crystal  symmetry  case  theory  result  lab value
MgGe6  Cmcm  -  DFT-r2SCAN  density of states within about 0.4 eV of the Fermi level 0.293 states/eV per atom  -
RbO3Br  R3m  -  DFT (LDA)  energy of formation -0.81 eV per atom  formation enthalpy = -0.7613 eV/atom (298.15 K, National Bureau of Standards evaluation of thermochemical measurements)
C3H4KN7O  P21  -  r2SCAN+rVV10  volume 10.6 Å³ per atom  volume = 11.08 Å³/atom (153 K, diffraction)
Sr3Co(CN)3 (10-10) surface  P63/m  spin-restricted  DFT-r2SCAN  surface ionization energy 2.45 eV  -
Cr2GeS4 (110) surface  Fd-3m  outermost layer half a plane of S, subsurface CrGeS2  DFT-r2SCAN  work function 5.36 eV  -
HgCd2S3  Cc  conduction-band electrons  r2SCAN + SOC  Seebeck coefficient at 600 K (doping 1e+18 per cm³) -314 μV/K; Seebeck coefficient at 600 K (doping 1e+19 per cm³) -141 μV/K; Seebeck coefficient at 600 K (doping 1e+20 per cm³) -47 μV/K  -
Cu2CdSiS3Se  Cm  -  r2SCAN-L  hole mass (harmonic mean over directions) 0.569 m_e  -
La2RhP  Amm2  -  DFT-r2SCAN  sunlight absorbed by an opaque piece 49 %; daylight through a 10 nm film 27 %; width of hyperbolic range 0.00 eV; mean interband ε2 from 800 to 2500 nm 31  -
ScGaAl3N5  Imm2  -  PET-OMat-S (machine-learned potential)  volume 11.6 Å³ per atom  -
BaPdHfSe3  Cmcm  -  DFT-r2SCAN  volume 24.1 Å³ per atom  -
C6H16Ag2Br4N2  P21/c  -  r2SCAN+rVV10  field gradient Vzz (Ag) 3.60 ×10²¹ V/m²; field gradient's asymmetry (Ag) 0.27; field gradient Vzz (N) -1.63 ×10²¹ V/m²; field gradient's asymmetry (N) 0.90; quadrupole coupling size (N) 0.806 MHz; highest NQR line (N) 0.786 MHz  -
InMo4O6  P4/mbm  -  DFT-r2SCAN  bulk modulus 172 GPa  -
Zr3Co2Cu  Cmmm  -  LAK  density of states within about 0.2 eV of the Fermi level 0.878 states/eV per atom  -
Sc2ZrSe  Cmcm  -  DFT-r2SCAN  states at the Fermi level 0.80 per eV per atom  -
MnC6O6N2H6S2F6  P-1  -  r2SCAN+U+rVV10 and HSE06  highest polar longitudinal frequency 3148 cm-1  -
PuIr3B2  P6/mmm  -  PBEsol+SOC  density of states within about 0.4 eV of the Fermi level 0.837 states/eV per atom; largest spin moment on one atom 4.754 μB; largest orbital moment on one atom, in size 2.942 μB  -
magnesium gallium selenide  R-3m  -  r2SCAN+rVV10  gap slope with pressure 52.6 meV/GPa; computed gap slope with log volume -1.81 eV; computed least direct gap slope with log volume -1.81 eV; hydrostatic bulk modulus 34.4 GPa  -
antimony telluride  C2/m  magnesium-on-antimony substitution (MgSb), Wyckoff 4i, x = 0.24, y = 0, z = 0.68, growth conditions giving the defect its lowest formation energy  r2SCAN+rVV10 with HSE06 band edges  formation energy with Fermi level in mid gap 0.39 eV  -
BaVO3Cl  Pnma  (101) surface  r2SCAN+rVV10  surface energy 0.62 J/m²  -
Ni3Au2Bi  P-6m2  -  HISS  lowest optical phonon at the zone centre (negative if imaginary) 29.75 cm⁻¹  -
WMo3Se4S4  P3m1  -  r2SCAN+rVV10  volume 19.3 Å³ per atom  -
MgZnAl  P-62m  -  DFT-r2SCAN  energy of formation -0.07 eV per atom  -
Y2IrPt3Ga4  P-4m2  -  DFT-r2SCAN  states at Fermi level with spin-orbit coupling 0.52 per eV per atom  -
silica  C2221  conduction-band electrons  r2SCAN + SOC  highest power factor over relaxation time (300 K) 3.1 ×10¹⁰ W/(m K² s); highest power factor over relaxation time (600 K) 8.6 ×10¹⁰ W/(m K² s); highest power factor over relaxation time (900 K) 16 ×10¹⁰ W/(m K² s)  -